Table 5. First ionization energy of some elements
Element	IE (eV)
gold (Au)	9.23
argon (Ar)	15.76
rhenium (Re)	7.83
chlorine (Cl)	12.97
Lr	4.96
americium (Am)	5.97
palladium (Pd)	8.34
barium (Ba)	5.21
scandium (Sc)	6.56
iron (Fe)	7.90